First-principles data

With r2SCAN, we obtain for NiAu4Cu2 (I4/mmm, no. 139) an atomic volume of 15.8 Å3/atom.
Calculations on Mg2AlB6 (Pbam, no. 55) with r2SCAN yield an atomic volume of 9.3 Å3/atom.
With r2SCAN+rVV10, we obtain for Au2O3Se3S (P1, no. 1) an atomic volume of 19.9 Å3/atom.
Calculations on gold(II) fluoride (I4/mcm, no. 140) with r2SCAN yield an atomic volume of 15.0 Å3/atom.
With r2SCAN, we obtain for Fe3GaSi2 (P6/mmm) an atomic volume of 13.5 Å3/atom.
With r2SCAN, we obtain for Rh2FeAl (P4/mmm, no. 123) an atomic volume of 13.2 Å3/atom.
Calculations on K2HgSnSe4 (I-42m) with r2SCAN+rVV10 yield an atomic volume of 28.1 Å3/atom. In the lab, it shows a volume of 28.27 Å³/atom (diffraction).
Calculations on Sr2IrZn6 (P-3m1, no. 164) with r2SCAN yield an atomic volume of 19.5 Å3/atom.
Calculations on Tb2Ti3Ge4 (Pnma, no. 62) with r2SCAN yield an atomic volume of 18.9 Å3/atom.
With r2SCAN, we obtain for holmium orthoniobate (C2/c, no. 15) an atomic volume of 12.1 Å3/atom.
Calculations on CaYAgSe2S (Cmcm, no. 63) with r2SCAN yield an atomic volume of 23.4 Å3/atom.
With r2SCAN, we obtain for YAl2N3 (Cmc21, no. 36) an atomic volume of 12.4 Å3/atom.
With r2SCAN, we obtain for lanthanum monoantimonide (P-6m2, no. 187) an atomic volume of 36.0 Å3/atom. Experiment gives LaSb (Fm-3m) a volume of 34.17 Å³/atom (diffraction).
With r2SCAN, we obtain for Fe4AsP (Imma) (remark: not the ground state; doubtful) an atomic volume of 13.0 Å3/atom.
With HSE06, we obtain for CaMgLa2 (Fm-3m, no. 225) an atomic volume of 35.5 Å3/atom.
With r2SCAN+U, we obtain for MnSnSiO6 (P312, no. 149) an atomic volume of 9.6 Å3/atom.
With r2SCAN+rVV10, we obtain for La4As3 (I4/mmm, no. 139) an atomic volume of 29.2 Å3/atom.
With HISS, we obtain for Mg3PtSi3Ge2 (P-62m, no. 189) an atomic volume of 16.9 Å3/atom.
Calculations on Sb4O2S2TeSe (P1, no. 1) with r2SCAN+D3(BJ) yield an atomic volume of 23.8 Å3/atom.
With PBEsol, we obtain for Cd4SSe3 (Pm) (+0.8% biaxial strain in the (001) plane) an atomic volume of 27.4 Å3/atom.
With r2SCAN, we obtain for a random substitutional alloy of Sc1.3In0.7Si2O7 (C2/m, no. 12) an atomic volume of 11.7 Å3/atom.
With r2SCAN+U, we obtain for Mn(SO4)F (C2/c) an atomic volume of 11.8 Å3/atom.
With PBEsol, we obtain for La2S2HF (Ama2, no. 40) an atomic volume of 18.2 Å3/atom.
Calculations on LaMo2F11 (Ibam, no. 72) with r2SCAN+U yield an atomic volume of 15.0 Å3/atom.